Computed values

Within HSE06, CuFeO2 (#119) is found to have a maximum on-site magnetic moment of 3.76 Bohr magnetons, a magnetisation μ_0M of 0.00 T and a ferromagnetic stabilization energy relative to the lowest competing magnetic order of -228.4 meV per magnetic atom. Measurements on CuFeO2 (delafosite, R-3m) find an ordered moment of 4.4 μB (for Fe). Measurements on CuFeO2 (delafossite, rhombohedral, R-3m) find a saturation moment per atom of 1.25 μB (powder, in a saturating field, 8 K, pulsed-field magnetization).

Ni8Cr2O11 (#2) was studied in r2SCAN+U, where its maximum on-site magnetic moment equals 2.41 Bohr magnetons, its magnetisation μ_0M equals 0.00 T and its ferromagnetic stabilization energy relative to the lowest competing magnetic order equals -60 meV per magnetic atom.

Within r2SCAN, Ba2VO4 (#139) is found to have a maximum on-site magnetic moment of 0.75 Bohr magnetons, a magnetisation μ_0M of 0.00 T and a ferromagnetic stabilization energy relative to the lowest competing magnetic order of -66 meV per magnetic atom.

Ni2FeInMo2O8 (Pmma) was studied in r2SCAN+U, where its maximum on-site magnetic moment equals 3.75 Bohr magnetons, its magnetisation μ_0M equals 0.07 T and its ferromagnetic stabilization energy relative to the lowest competing magnetic order equals -139.7 meV per magnetic atom.